First-principles data

Q: What does GW (G0W0@PBE) give for wurtzite GaN (P63mc) (-3% uniaxial strain along [0001])?
A: The calculated min. direct gap is 3.178 eV.
Experiment gives unstrained GaN (wurtzite, P63mc) a band gap of 3.39 eV (298 K).

Task: estimate the strained cells' stresses (r2SCAN) result for Be$_2$PdS$_3$ (P4$_2$/mmc, #131) (temperature: 300, bands: hse06, carriers: holes, doping: 19).
Answer: P-wave modulus M as provided to AMSET 158 GPa

Q: What does GGA-PBEsol give for MgPd$_2$Sn$_2$ (P-4m2, #115) (wavelength: 633, thickness: 10)?
A: The C*$_{ab}$ is 22, the planar-surface α$_s$ is 21 %, the T$_{vis}$ (daylight, 10 nm thick film) is 48 %, the bandwidth of hyperbolic dispersion is 0.00 eV and the absolute reflectance anisotropy between polarizations at 633 nm is 5 points.

Task: estimate the isotropic Eliashberg theory in PBEsol result for AgHf$_4$Pt (P4/mmm, #123).
Answer: superconducting transition temperature from isotropic Eliashberg theory 0.2 K

Q: What does r²SCAN give for L12 NbRh$_3$?
A: The atomic volume is 14.4 A^3/atom.
Measurements on NbRh3 (Pm-3m) find a volume of 14.34 Å³/atom (diffraction).

Q: What does r²SCAN give for K$_4$SSe (R-3m, #166)?
A: The calculated Kane energy at the minimum direct band gap is 0.80 eV.

Task: estimate the AM05 result for CsRb3Au4 (P4/mmm).
Answer: formation energy from the elements -0.10 eV/atom

Q: What does r2SCAN, from the optical spectrum give for HfTiCH$_2$ (P3m1, #156) (wavelength: 633, thickness: 10)?
A: The intraband plasma frequency is 4.00 eV.

Task: estimate the HSE06 result for CaFLiO$_2$Zn (P3m1, #156).
Answer: calculated smallest direct band-gap energy E$_g$,dir 4.16 eV and density 3.55 g/cm^3

Q: What does r²SCAN give for La2O2(SO4) (C2/c)?
A: The formation energy from the elements is -2.96 eV/atom.

Q: What does GGA-PBE give for Ce$_2$Ge$_4$Ti$_3$ (P2$_1$/c, #14)?
A: The formation energy from the elements is -0.73 eV/atom.

Task: estimate the isotropic Eliashberg theory in r2SCAN result for Al$_2$B$_4$Sc (Immm, #71).
Answer: r2SCAN superconducting transition temperature from isotropic Eliashberg theory 0.0 K

Q: What does GGA-PBE give for AlSc2N3 (P-3m1)?
A: The bulk modulus B$_0$ is 212 GPa.

Task: estimate the PET-OMAD, quasi-harmonic to first order (on a structure that the potential relaxed and DFT didn't) result for NbIrSn (F-43m).
Answer: average linear thermal expansion coefficient at 300 K (machine-learning potential) 5.8 ppm/°C, mean linear thermal expansion coefficient from 300 to 1000 K predicted by a machine-learning potential 6.0 ppm/°C, mean Grüneisen constant at 300 K using a machine-learned force field 1.52, axial thermal expansivity along a at T = 300 K using a machine-learned force field 5.8 ppm/°C, linear thermal expansivity parallel to b at T = 300 K (machine-learned force field) 5.8 ppm/°C and coefficient of linear thermal expansion parallel to c at 300 K (machine learning force field) 5.8 ppm/°C

Q: What does GGA-PBE give for HLi$_3$S (P6$_3$/mmc, #194)?
A: The formation energy from the elements is -0.93 eV/atom.

Q: What does r2SCAN+U give for K4Fe13O21 (C2/m)?
A: The density is 4.22 g/cm^3.